cesium thallium bismuth chloride (Cs2TlBiCl6) [Fm-3m, No. 225] / r2SCAN+rVV10 / V/N 36.2 Å^3/atom
cesium chromium sulfide (Cs4CrS4) [P-421c, No. 114] / DFT-PBE / magnetic moment per atom 0.00 Bohr magnetons per atom
cadmium chloride (CdCl2) [R-3m, No. 166], two-dimensional (2D) nanosheet, thickness of 3 layers / PBEsol+D3 / cleaving energy 0.26 J m⁻²
Te4O9 [R-3, No. 148] / r2SCAN+rVV10 / formation enthalpy -1.10 eV/atom
ordered CaTe0.5Se0.5 [R-3m, No. 166] / DFT (r2SCAN) / V/N 29.2 Å^3/atom
gallium nitride (GaN) / PBEsol on HSE06 bands+SOC / direction-averaged μ_e at 300 K 1617 cm²/Vs / basal-plane electron mobility at 300 K 1670 cm²/Vs / electron mobility (∥ c, 300 K) 1510 cm²/Vs / orientation-averaged mobility of holes at 300 K 59.71 cm²/Vs / hole mobility in the ab plane at 300 K 64.87 cm²/Vs / μ_h along c at 300 K 49.40 cm²/Vs [lab value: electron mobility 1200 cm²/(V s) (wurtzite), electron mobility 0.1 m²/(V s) (wurtzite, 300 K), hole mobility 30 cm²/(V s) (wurtzite)]
Th2SiTe2 [R-3m, No. 166] / hybrid DFT (HSE06) / computed band gap 0.15 eV
V3B4As [P-6m2, No. 187] / DFT (r2SCAN) / calculated density 6.00 g/cm^3 / cohesive energy 5.94 eV/atom / total DOS at the Fermi energy 0.45 per eV per atom
Pt2NBr [P-4m2] / DFT (r2SCAN) / V/N 16.7 Å^3/atom
Cs2PdAs2 [Cmcm] / HSEsol / computed E_g^dir 1.84 eV / calculated density 5.25 g/cm^3 / energy relative to competing phases -104 meV/atom
AgSbI4 [P2/m, No. 10] / r2SCAN+rVV10 / m*_DOS,e 0.41 m0 / smallest principal value of the conduction-band effective mass tensor 0.21 m0 / electron effective mass in the heaviest direction 0.75 m0 / energy separation to the next conduction band at the CBM 0.81 eV / DOS effective mass m_d* for holes 2.89 m0 / smallest principal effective mass of holes 0.77 m0
intermetallic ZrWTc2(100) [Fm-3m, No. 225] / r2SCAN+rVV10 / surface formation energy 3.42 J m⁻²
ZrSiS [P4/nmm, No. 129] / r2SCAN+rVV10 / V/N 17.0 Å^3/atom [lab value: volume 16.86 Å³/atom (diffraction)]
zinc tin nitride (ZnSnN2) [Pmc21, No. 26], temperature: 300 / self-consistent phonons (a learned potential corrected by r2SCAN, on DFT's structure as the potential relaxed it when warm) / lowest static phonon frequency in the supercell at 300 K (SCPH, r2SCAN-corrected potential) 69 cm⁻¹ / lowest static phonon frequency among unit-cell-doubling modes at 300 K from SCPH using an r²SCAN-corrected interatomic potential 69 cm⁻¹ / static SCPH frequency of the lowest zone-center optical mode at 300 K using an r2SCAN-corrected MLIP 87 cm⁻¹ / vibrational anharmonicity σ at 300 K calculated by SCPH with an r2SCAN-corrected machine-learning force field 0.20 / SCPH atomic volume at 300 K using an r2SCAN-corrected potential 13.55 Å^3/atom / SCPH phonon free energy at 300 K using a machine-learned potential corrected to r2SCAN 37.4 meV/atom
magnesium copper tin phosphide (MgCuSn3P5) [C2, No. 5] / hybrid DFT (HSE06) / computed band gap 1.04 eV
B2 OsTi [Pm-3m, No. 221] / DFT (r2SCAN) / calculated density 13.52 g/cm^3 / energy relative to competing phases -275 meV/atom / cohesive energy 7.21 eV/atom / total DOS at the Fermi energy 0.16 per eV per atom